LiGaO2 [I-42d], temperature: 300 by r²SCAN => maximum directional lattice thermal conductivity at 300 K from the Boltzmann transport equation with r2SCAN 32.35 W/m-K, lattice contribution to the thermal conductivity at 300 K (directional average, single isotope per element, r2SCAN + BTE) 25.46 W/m-K, τ_4ph⁻¹/τ_tot⁻¹ for heat-carrying modes (r2SCAN-BTE, T = 300 K) 4.0 %, Λ50 at 300 K (phonon BTE, r2SCAN) 78.1 nm, BTE-calculated LTC along the a axis at 300 K using r2SCAN 21.09 W/m-K, lattice thermal conductivity along the b axis at 300 K (BTE, r2SCAN) 21.09 W/m-K [experiment: LiGaO2 (Pna21): thermal conductivity 17 W/(m K) (single crystal, 295 K, 3-omega)]
CdFe3 [Cmmm] by PBEsol (remark: doubtful: a reported test of magnetic order or of stability may not show what is said of it) => net magnetization 1.8 Bohr magnetons per atom
MoVSe4 [P-6m2] by HSE06+D3(BJ) => net magnetization 0.2 Bohr magnetons per atom
FeKF4 [Cmcm] by r2SCAN+U => elastic shear modulus 25.6 GPa, E-modulus 65.5 GPa, Poisson coefficient 0.28, density 3.10 g cm⁻³, B 43.9 GPa, universal elastic anisotropy index 2.1
BiSbTe2Cl2 [Pm] by HSE06+D3 (remark: without LO-TO splitting) => maximum zone-center phonon frequency (no LO-TO splitting) 195 cm-1
Pu4NaO12 [P-1] by r2SCAN+U => ⟨q_Bader⟩(Na) 0.89 e, ⟨q_Bader⟩(Pu) 2.69 e, ⟨q_Bader⟩(O) -0.97 e
Cu2Pd3Ti2 [C2/m] by r²SCAN => absolute value of the nuclear quadrupole coupling constant of copper 10.7 MHz, highest ν_NQR(Cu) 5.85 MHz
TlRbSiTe2S [C2/m] by r2SCAN+rVV10 => energy above the hull (EAH) 8 meV/atom, E_coh per atom 3.39 eV per atom, density 4.94 g cm⁻³, formation energy E_f calculated with spin–orbit coupling (SOC) -0.687 eV per atom